DFT results

With r²SCAN, we obtain for Pd on top of 6H-SiC (000-1) an interfacial energy γ of -0.30 J/m².
With HSE06 + spin-orbit coupling, we obtain for holes in tetragonal CsPb2Cl5 [I4/mcm] a (PF/τ)_max (300 K) of 22 ×10¹⁰ W/(m K² s), a (PF/τ)_max (600 K) of 30 ×10¹⁰ W/(m K² s) and a (PF/τ)_max (900 K) of 29 ×10¹⁰ W/(m K² s).
As measured, AgGaTe2 (I-42d) has a band gap of 1.32 eV (chalcopyrite, 298 K, direct). With B1WC, we obtain for chalcopyrite AgGaTe2 a calculated maximum gap around the Fermi energy of 1.086 eV and a calculated E_LUMO − E_HOMO of 1.086 eV.
With r²SCAN+rVV10, we obtain for Li2SrSiSe4 [I-42m] a heat of formation of -1.4 eV/atom.
Calculations on Hf7ZrO16 [P-1] with r²SCAN yield a nearest-neighbour bond length d(Hf–O) of 2.04 Å and a nearest-neighbour bond length d(Zr–O) of 2.05 Å.
Calculations on the Hf(4f) photoemission peak of tetragonal Hf2InPt9 [P4/mmm] (reference: hafnium, in space group 194) with r²SCAN yield a binding energy with respect to EF of 15.13 eV, a core-level shift of 0.93 eV, a ΔBE (initial-state contribution) of 0.48 eV and a relaxation contribution to the binding energy shift of 0.44 eV.
Calculations on monoclinic DyRb2S4Tb [P2/m] with HSE06 (remark: 4f levels left out) yield a calculated Eg (direct) of 3.18 eV.
Calculations on BiS2 [C2/m] with r²SCAN+rVV10 and r²SCAN yield a Fröhlich α (electrons) of 0.996, a binding energy of the electron polaron of 25 meV, a polaron mass for electrons of 0.54 mₑ, an αh of 0.931, a hole-polaron binding energy Eb of 23 meV and a m* (hole polaron) of 0.41 mₑ.
Calculations on tetragonal Ru2Sb2Y [I4/mmm] with HSEsol yield an electronic DOS in a window of about ±0.2 eV centered on the Fermi energy of 0.297 states/eV per atom.
With r²SCAN, we obtain for monoclinic Co2N2U [C2/c] a heat of formation of -0.8 eV/atom.
With r²SCAN+U, we obtain for Sr3MnSn2O9 [P-3m1] an average QTAIM atomic volume of Sr of 16.0 Å³, an average QTAIM atomic volume of Mn of 6.6 Å³, an average QTAIM atomic volume of Sn of 9.1 Å³ and an average QTAIM atomic volume of O of 12.8 Å³.
With DD-RSH-CAM, we obtain for La on Ti's site in rhombohedral BaTiO3 [R3m] (remark: further charges may be stable) a zero-phonon line energy E_ZPL for capture of an electron by the defect with charge 0 of 3.91 eV, a reorganisation energy λ for electron capture by a centre of charge 0 of 1.31 eV, an average phonon energy ⟨ħω⟩ for electron trapping at a defect of charge 0 of 53 meV, a lower bound on the electron–phonon coupling strength (Huang–Rhys S) for electron capture at defect charge 0 of 24.6, a classical CC-diagram barrier to nonradiative electron trapping by a defect of charge 0 of 1.29 eV and a free-to-bound emission peak (radiative electron capture, initial q = 0) of 2.60 eV.
Calculations on tetragonal CuF6RhZn [P4_2nm] with r²SCAN yield a heat of formation of -1.9 eV/atom.
Calculations on the (001) facet of monoclinic F4NaV [P2_1/c] (film thickness 3.7 Å) with HSE06 yield a ⟨dNN⟩ of 1.907 Å, a geometric slab thickness excluding atomic radii of 3.112 Å and a shortest interatomic distance of 1.814 Å.
With r²SCAN+U, we obtain for trigonal CeCl6MgTl [P-31c] a Ce-site μ_spin magnitude (incl. SOC) of 0.98 μ_B and a total spin magnetization with SOC of 0.99 μB per formula unit.
Calculations on n-type conduction in monoclinic Bi3FO4 [P2/c] with HSE06 + spin-orbit coupling yield a (PF/τ)_max (300 K) of 5.7 ×10¹⁰ W/(m K² s), a (PF/τ)_max (600 K) of 14 ×10¹⁰ W/(m K² s) and a (PF/τ)_max (900 K) of 22 ×10¹⁰ W/(m K² s).
With derived from AMSET without the carriers' screening of phonons (r²SCAN's bands fitted to HSE06's, with spin-orbit coupling), and from the phonons' Boltzmann equation (r²SCAN), we obtain for wulfenite (PbMoO4) [I41/a] (temperature: 300) a figure of merit zT at 900 K and optimal electron doping, with κl scaled from its 300 K value of 0.58.
With r²SCAN, we obtain for triclinic EuKMo2O8 [P-1] an isochoric specific heat capacity (298 K) of 0.448 kJ/(kg K).
Calculations on tetragonal Cs4CuKO2S [P4/mmm] with r²SCAN+rVV10 yield a Vzz(Cs) of -19.8 ×10²¹ V/m², a ηQ(Cs) of 0.33, a magnitude of CQ(Cs) of 1.64 MHz, a highest nuclear quadrupole resonance frequency of cesium of 0.347 MHz, a Vzz(K) of -8.46 ×10²¹ V/m² and a ηQ(K) of 0.00.
Calculations on hole carriers in cubic perovskite CsF3Yb with HSE06 + spin-orbit coupling (remark: The holes are so heavy that they may hop rather than move in bands, which the calculation assumes) yield a Seebeck coefficient α for a doping density of 1e+18/cm³ at 300 K of 814 μV/K and a Seebeck coefficient α for a doping density of 1e+19/cm³ at 300 K of 616 μV/K.
Experiment gives F6MoNa (Fm-3m) a volume of 17.19 Å³/atom (diffraction). Calculations on cubic F6MoNa [Fm-3m] with r²SCAN yield a mean atomic volume of 18 Å³/atom.
With PBEsol0, we obtain for Al3As2Sb [P3m1] a calculated minimum vertical band gap of 2.092 eV.
With r²SCAN, we obtain for tetragonal AlNb2Zr [P4/mmm] a real part ε1 of the complex permittivity for 633 nm light of -0.02 and an imaginary part of the dielectric constant at a wavelength of 633 nm of 29.
When Si0.5Ge0.5 (diamond-type random alloy, Fd-3m) is measured, the highest zone-centre phonon is 490 cm⁻¹ (film, 300 K, Raman scattering). With HSE06, we obtain for trigonal ordered Si0.5Ge0.5 [P3m1] (remark: without LO-TO splitting) a highest-frequency Γ mode without LO–TO splitting of 422 cm-1.
With r²SCAN, we obtain for tetragonal MoPt6Zn [P4/mmm] a molecular-field ordering temperature of 212 K and a magnon bandwidth W of 304 meV.
With r²SCAN with HSE06 band edges, we obtain for Fe on Zr's site in ZrOS [P213] (in the growth that favours it most) a defect formation energy ΔHD,q (q = -3, EF = EV) of 10.19 eV and a defect formation energy ΔHD,q (q = -4, EF = EV) of 14.17 eV.
Calculations on interstitial Br in amorphous Si3N4 (mean over sites) with HSE06 (remark: this method failed its lab check in oxides; a learned potential made the glass) yield a defect U_eff, charge state 0 of -0.11 eV.
With r²SCAN with HSE06 band edges, we obtain for H(i) in trigonal AgS2Sc [P-3m1] (under the most favorable growth conditions for the defect) a defect formation energy ΔHD,q (q = +1, EF = EV) of 0.67 eV and a defect formation energy ΔHD,q (q = -1, EF = EV) of 3.38 eV.
With r²SCAN, we obtain for RhPtCuSn [F-43m] an unscreened Drude plasma energy of 5.77 eV, a position of the lowest plasmon resonance of 18.64 eV, a Q_LSP (−ε′/ε″) at 633 nm of 0.34, a solar absorptance at zero transmittance of 42 %, a VLT (10 nm film) of 36 % and an interband ε2 averaged over 800–2500 nm of 21.
With r²SCAN with HSE06 band edges, we obtain for V(O) in triclinic Al17N3O21 [P1] (Wyckoff 1a (0.84, 0.58, 0.82), at the chemical potential limit that most favors the defect) (remark: further charges may be stable) a defect formation energy ΔHD,q (q = +2, EF = EV) of -3.43 eV, a defect formation energy ΔHD,q (q = +1, EF = EV) of -1.23 eV and a defect formation energy ΔHD,q (q = 0, EF = EV) of 1.58 eV.
Calculations on tetragonal AlPt4Sc5 [P4/mmm] with r²SCAN yield a real part ε1 of the complex permittivity for 633 nm light of -5.8 and an imaginary part of the dielectric constant at a wavelength of 633 nm of 10.
With r²SCAN + spin-orbit coupling, we obtain for Co8Au [I4/mmm] a spin-only magnetisation of 1.66 T.